| crystal | space group | case | functional | remark | result | lab value |
|---|---|---|---|---|---|---|
| Bi₃InSe₆ (bismuth indium selenide) | R3m, rhombohedral | - | HSE06+SOC | - | me* (lightest direction) 0.15 m_e; electron effective mass along the heaviest direction 0.49 m_e; electron effective mass mn* (density of states) 0.21 m_e; conduction-band effective DOS at 300 K 2.5e+18 per cm³; effective mass of holes 0.37 m_e; mh* in the lightest direction 0.36 m_e | - |
| cubic Y2O3 | Ia-3 | Al on Y's site next to interstitial O | HSE06 | - | metastable (+2/+1) defect level above the top of the valence band 1.05 eV; metastable (+2/+1) defect level below the bottom of the conduction band 4.60 eV; metastable (+1/0) defect level above the top of the valence band 1.00 eV; metastable (+1/0) defect level below the bottom of the conduction band 4.66 eV; metastable (0/-1) defect level above the top of the valence band 3.10 eV; metastable (0/-1) defect level below the bottom of the conduction band 2.56 eV | - |
| Pd5Cu2Ag5 | C2/m | - | r2SCAN | - | L* 80; redness (a*) 1; b* 5; C*ab 5 | - |
| monoclinic NbAs₂(201̄)/tetragonal Ta₂Se(001) interface | - | - | r2SCAN+rVV10 | - | work of separation (WoS) 0.75 J/m²; shortest film–substrate distance 3.09 Å; contact potential difference Φ(NbAs₂) − Φ(Ta₂Se) 1.45 eV | - |
| Ta5N6 | P63/mcm | - | r2SCAN | - | percent a-axis strain at 1% volumetric strain 0.33; Δc/c (%) per 1% ΔV/V 0.33 | - |
| ZrZnAl | P-6m2 | - | r2SCAN | - | Zr 4d electron count per atom (filled states) 3.4; occupied Zr 4d band centre relative to EF -1.93 eV; Zn 3d electron count per atom (filled states) 9.9; occupied Zn 3d band centre relative to EF -7.54 eV; Al 3p electron count per atom (filled states) 2.7; occupied Al 3p band centre relative to EF -2.87 eV | - |
| Mg-Ag-Zn compound Mg₆Ag₁₀Zn | P3̄1m, trigonal | - | r2SCAN | - | formation energy per atom -0.08 eV/atom | - |
| Ba₃Ge₂Sb₂ | Immm, orthorhombic | - | r2SCAN+rVV10 | - | Sb quadrupolar coupling magnitude 290 MHz; highest ν_NQR(Sb) 81.7 MHz | - |
| hexagonal MoP | - | +2.4% uniaxial strain along [1-100], other dimensions held | PET-MAD-S 1.6 (machine-learned potential) | without LO-TO splitting | maximum zone-center phonon frequency (no LO-TO splitting) 364 cm^-1 | unstrained MoP (P-6m2): highest zone-centre phonon = 409 cm⁻¹ (single crystal, Raman at room temperature) |
| P4/mmm TiAl(110) on Pbam PbZrO3(100) | - | - | r2SCAN+rVV10 | - | shortest film–substrate distance 1.88 Å; interface dipole Δ 0.568 eV | - |
| CsMo₂Br₇ (cesium molybdenum bromide) | I4₁/amd, tetragonal | - | r2SCAN+U+rVV10 | - | max. atomic moment 2.22 μB; Js 0.00 T; lowest energy among non-FM spin configurations, referenced to FM -27 meV per magnetic atom | - |
| Ca2Rh4ZnAs3 | P-4m2 | - | r2SCAN | - | volume-normalised absorption cross-section of a small spherical particle in water over 400–700 nm 22 μm²/μm³; volume-normalised absorption cross-section of a small spherical particle in water over 700–1350 nm 5.3 μm²/μm³ | - |